Calculated properties

Measurements on BeTe (F-43m) find a linear thermal expansion coefficient of 7.66 10⁻⁶/K (300 K, handbook value).
Q: What does PET-OMAD-S (machine-learned potential) give for wurtzite beryllium telluride (BeTe)?
A: The softest optical mode frequency at q = 0 (negative if unstable) is 67.16 cm-1, the mean linear thermal expansivity at 300 K is 6.254 ×10⁻⁶ K⁻¹, the linear thermal expansion coefficient perpendicular to the c axis at 300 K is 6.687 ×10⁻⁶ K⁻¹, the linear thermal expansion coefficient parallel to the c axis at 300 K is 5.389 ×10⁻⁶ K⁻¹, the mode-averaged Grüneisen parameter at T = 300 K is 0.719 and the heat capacity at 300 K under constant pressure is 41.26 J/(mol K).